Q: What does DFT (LDA) give for HgF2 in Fm-3m?
A: The average volume per atom is 13.5 Å³ per atom.
When HgF2 (Fm-3m) is measured, the volume is 14.17 Å³/atom (diffraction).

Q: What does PET-OMat-S+D3(BJ) (machine-learned potential) give for C14H14N4O6 in P-1 (at 0.5 GPa)?
A: The average volume per atom is 8.6 Å³ per atom.
When C14H14N4O6 (P-1) at ambient pressure is measured, the volume is 9.58 Å³/atom (150 K, diffraction).

Q: What does r2SCAN+rVV10 give for ZrWO₄ in P-1?
A: The average volume per atom is 11.6 Å³ per atom.

Q: What does BEEF-vdW give for C₆H₁₅N₃O₇ in P2₁ (at p = 2 GPa)?
A: The average volume per atom is 8.4 Å³ per atom.
As measured, C6H15N3O7 (P21) at ambient pressure has a volume of 8.83 Å³/atom (293 K, diffraction).

Q: What does r2SCAN+D3(BJ) give for TiNb₂MoS₈ in Imm2?
A: The average volume per atom is 19.0 Å³ per atom.

Q: What does DFT-PBEsol give for ZnGeSe3 in R-3 (remark: doubtful: it relaxed to a cell whose proportions differ from the given one's by over 8%)?
A: The average volume per atom is 22.2 Å³ per atom.

Task: estimate the rev-vdW-DF2 result for V₂TiSe₄Te₂ in P-6m2.
Answer: average volume per atom 22.6 Å³ per atom

Task: estimate the MACE-MPA-0 (machine-learned potential) result for Ti₂FeAl₃ in P6₃/mmc.
Answer: average volume per atom 15.0 Å³ per atom